First-principles data

GGA-PBEsol run on Fe6Cu3PdNi2 (P4/mmm) finished: lattice parameter a = 2.528 Å, unit-cell parameter c = 21.58 Å, mass per unit volume = 9.025 g/cm^3, ⟨d_NN⟩ = 2.503 Å, minimum first-shell coordination distance d_min of Ni = 2.477 Å, maximum distance from Ni to its first-shell neighbors = 2.528 Å
r²SCAN run on La2Rh3ZnP4 (P-4m2) finished: ρλ along the worst axis = 44.9 ×10⁻¹⁶ Ω m²
r²SCAN run on Cu2La5Pt (I4/mcm, tetragonal) finished: average QTAIM charge of La = 0.96 e, average QTAIM charge of Pt = -2.28 e, average QTAIM charge of Cu = -1.26 e
PET-MAD-S 1.6 (machine-learned potential) run on GaIn3P4 (P-43m, cubic) finished: average κ_L at room temperature = 44.83 W m⁻¹ K⁻¹, mean phonon thermal conductivity κ_ph at room temperature, excluding phonon-isotope scattering = 45.59 W m⁻¹ K⁻¹
r²SCAN run on AlO12P2STa (Cc, monoclinic) finished: ω_LO,max = 1362 cm⁻¹
r2SCAN+rVV10 run on KNpRhSe3 (P2_1/m, monoclinic) finished: mean Bader basin volume V_Bader of K = 20.9 Å^3, mean Bader basin volume V_Bader of Rh = 19.1 Å^3, mean Bader basin volume V_Bader of Np = 20.8 Å^3, mean Bader basin volume V_Bader of Se = 33.4 Å^3
r²SCAN run on Hf2ZrNi4Bi2Sb2 (I-42m) finished: average QTAIM charge of Hf = 1.60 e, average QTAIM charge of Zr = 1.53 e, average QTAIM charge of Ni = -0.76 e, average QTAIM charge of Bi = -0.46 e, average QTAIM charge of Sb = -0.38 e
r²SCAN run on Ir5PtW2 (Amm2, orthorhombic) finished: Re(ε) at 633 nm = 16, ε″(633 nm) = 29
r²SCAN run on mercurous tungstate(010) (P2_1/c, monoclinic) finished: E_vac − E_VBM = 7.02 eV
r2SCAN+rVV10 run on C6H8CuN6O8 (P21/c) finished: hole band mass in a direction inclined at 20° to [100] = 8.8 m_0, m_h* (∥ b) = 16 m_0, hole effective mass at 20° from the c* axis = 39 m_0
HSE run on NaBa2O6At (Fm-3m), -2.4% uniaxial strain along [001] finished: calculated electronic band gap = 2.91 eV
r²SCAN run on Au6MgZn (P4/mmm, tetragonal) finished: stiffness matrix element C11 = 153 GPa, stiffness matrix element C12 = 124 GPa, stiffness matrix element C13 = 127 GPa, stiffness matrix element C33 = 157 GPa, stiffness matrix element C44 = 31.1 GPa, stiffness matrix element C66 = 25.8 GPa
r²SCAN run on CoNi6V2 (Fmmm, orthorhombic) finished: average QTAIM charge of V = 1.06 e, average QTAIM charge of Co = -0.23 e, average QTAIM charge of Ni = -0.32 e
r2SCAN+rVV10 run on rhombohedral Ba3V2O8(0001) grown on trigonal La2O3(0001) finished: work of separation = 0.66 J m-2, closest atomic contact across the interface = 2.51 Å, interfacial dipole shift = -1.74 eV
HSE run on Ba3In2O5Cl2 (I4/mmm) finished: calculated direct gap E_g^dir = 3.86 eV, calculated E_g (with SOC) = 2.93 eV
r²SCAN run on Am2O2Se (P-3m1, trigonal) finished: Fermi-level DOS including spin-orbit effects = 1.09 per eV per atom
r²SCAN run on Cu2In2S3Te (C2, monoclinic) finished: stiffness matrix element C44 = 35.2 GPa, stiffness matrix element C55 = 23.0 GPa, stiffness matrix element C66 = 35.8 GPa, stiffness matrix element C15 = -9.7 GPa, stiffness matrix element C25 = 0.8 GPa, stiffness matrix element C35 = 11.4 GPa
r²SCAN run on Ta2NbRu (Fm-3m), neutral Nb vacancy, 32-atom cell, from the pure elements finished: defect formation energy = 1.78 eV
r2SCAN+rVV10 run on In2S2Te2Zn (P1, triclinic) finished: shortest Zn–S distance = 2.34 Å, shortest In–S distance = 2.49 Å, shortest Zn–Te distance = 2.64 Å
r2SCAN+rVV10 run on Rb2MnZr3S8 (R3m) finished: formation energy relative to the convex hull = 14 meV per atom, E_coh = 5.08 eV per atom, mass per unit volume = 3.22 g/cm^3
r2SCAN+rVV10 with HSE06 band edges run on cubic BaTe(100)/cubic GeTe(111) heterointerface finished: valence band offset E_v(BaTe) − E_v(GeTe) = -1.10 eV, conduction band offset E_c(BaTe) − E_c(GeTe) = 0.660 eV
r2SCAN shifted to the HSE06 gap run on InO4Ru (P2/c, monoclinic) finished: long-wavelength limit of the optical refractive index n_∞ = 2.61, clamped-ion dielectric permittivity ε(∞) = 6.80, RI at 589 nm = 2.96, double refraction at long wavelengths = 0.150, double refraction for 589 nm light = 0.209, photon energy at which the direct absorption coefficient reaches 1 μm⁻¹ = 2.30 eV
HSE run on a-Hf0.3333O0.6667, Re-on-Hf substitution, avg. over sites (remark: this method failed its lab check; a learned potential made the glass) finished: (+3/+2) charge transition level above the VBM = 1.33 eV, (+3/+2) charge transition level below the CBM = 4.29 eV, (+2/+1) charge transition level above the VBM = 1.87 eV, (+2/+1) charge transition level below the CBM = 3.75 eV, (+1/0) charge transition level above the VBM = 2.83 eV, (+1/0) charge transition level below the CBM = 2.79 eV
HSE06 + SOC run on Tl2Te3 (C2/c), electrons finished: Seebeck coefficient (1e+18 cm⁻³ doping, 300 K) = -386 μV K⁻¹, Seebeck coefficient (1e+19 cm⁻³ doping, 300 K) = -197 μV K⁻¹, Seebeck coefficient (1e+20 cm⁻³ doping, 300 K) = -86 μV K⁻¹, Seebeck coefficient (1e+21 cm⁻³ doping, 300 K) = -32 μV K⁻¹
r²SCAN run on La2Mg15Zn2 (R-3m, rhombohedral) finished: lanthanum 5d occupation number per atom = 3.1, occupied La 5d band center relative to the Fermi level = -1.21 eV, lanthanum 4f occupation number per atom = 0.1, occupied La 4f band center relative to the Fermi level = -0.83 eV, zinc 3d occupation number per atom = 10, occupied Zn 3d band center relative to the Fermi level = -7.06 eV
r²SCAN run on B2Na2S5 (Pnma, orthorhombic) finished: calculated direct gap E_g^dir = 2.91 eV
r2SCAN+rVV10 run on beta-vanadyl sulfate finished: V/N = 11.4 Å3/atom [experiment: volume 11.72 Å³/atom (diffraction)]
r²SCAN run on SnB5O7F3 (Cmc21) finished: formation energy relative to the convex hull = 0.0 meV per atom, E_coh = 6.12 eV per atom, mass per unit volume = 3.24 g/cm^3, formation energy with SOC = -2.573 eV per atom
r²SCAN run on Rb3Sm(BO3)2 (P-3m1) finished: V/N = 16.6 Å3/atom
GGA-PBE run on alpha-manganese sulfide finished: formation energy from the elements = -0.53 eV per atom [experiment: formation enthalpy -1.108 eV/atom (alabandite, 298.15 K)]
r2SCAN+rVV10 run on Al2SbTe4 (P4/nnc, tetragonal) finished: average second-order on-site IFC of Al atoms = 131 N/m, average second-order on-site IFC of Sb atoms = 71 N/m, average second-order on-site IFC of Te atoms = 101 N/m
HSE run on LiNiO8Rb5Si2 (C2/c, monoclinic) finished: calculated direct gap E_g^dir = 4.52 eV, calculated E_g (with SOC) = 4.50 eV